First-principles data

According to DFT (r2SCAN), Sr3Mg2Ag7 [R-3m] has a C11 of 71.0 GPa, a C12 of 41.7 GPa, a C13 of 37.6 GPa, a C33 of 85.9 GPa, a C44 of 17.0 GPa and a C14 of 3.7 GPa.

At the DFT-PBEsol level, orthorhombic MgZnSe₂ [No. 31] shows a static εr of 9.

According to DFT (r2SCAN), monoclinic Ba₂Au₂In₃ [No. 12] has an interband ε2 at 3 eV of 9.5 and an interband ε2 at 5 eV of 4.3.

According to r2SCAN+rVV10, monoclinic Ca₂CdSnBr₈ [No. 10] has a convex hull distance ΔE_hull of 37 meV atom⁻¹, an atomisation energy per atom of 3.34 eV/atom, a crystallographic density Dx of 4.14 g/cm^3 and a SOC-corrected formation energy of -1.576 eV/atom.

At the hybrid DFT (HSE06) level, the (001) facet of pentahydroborite (CaB₂O(OH)₆·2H₂O) (terminated by H over OH, from the bulk band edges) shows a surface electron affinity of 0.0 eV.

According to r2SCAN+rVV10, monoclinic C₁₃H₆O₄S₅ [No. 8] has a mean atomic volume of 13 A^3/atom. Experimentally, it has a volume of 13.71 Å³/atom (293 K, diffraction).

At the DFT-PBEsol level, rhombohedral V₂CAl [No. 166] shows a Debye temperature (elastic) of 572.7 K. Measurements on V2CAl (211 MAX phase, P63/mmc) find a Debye temperature of 696 K (from elastic constants).

At the DFT (r2SCAN) level, cubic Ni₇Zn₆Ge₂ [No. 227] shows a mean atomic volume of 12 A^3/atom.

At the r2SCAN with HSE06 band edges level, a V(Al) center in orthorhombic lanthanum aluminum oxide [No. 63] (site 4c at 0 0.41 0.25, in the growth that favours it most) shows a formation energy (charge +3, Fermi level at VBM) of 0.73 eV, a formation energy (charge +2, Fermi level at VBM) of 1.62 eV, a formation energy (charge +1, Fermi level at VBM) of 2.99 eV, a formation energy (charge 0, Fermi level at VBM) of 5.20 eV, a formation energy (charge -1, Fermi level at VBM) of 7.17 eV and a formation energy (charge -2, Fermi level at VBM) of 8.86 eV.

According to PBEsol+DMFT, tetragonal SrRh₂SiGe [No. 107] has a maximum long-time d-shell magnetic moment in the paramagnetic phase of 0.000 μB, a largest instantaneous d-electron local moment of 1.151 μB and a quasiparticle mass enhancement 1/Z of 1.043.

According to Stillinger-Weber (force field), orthorhombic CdZnHg₂STe₃ [No. 38] (-0.8% biaxial strain in the (001) plane) has a lowest q = 0 optical phonon frequency ν_opt (minus sign if imaginary) of 43.85 1/cm.

According to DFT (r2SCAN), SrMgAl4 [P6/mmm] has an average net Bader charge per Sr atom of 1.30 e, an average net Bader charge per Mg atom of 1.51 e and an average net Bader charge per Al atom of -0.70 e.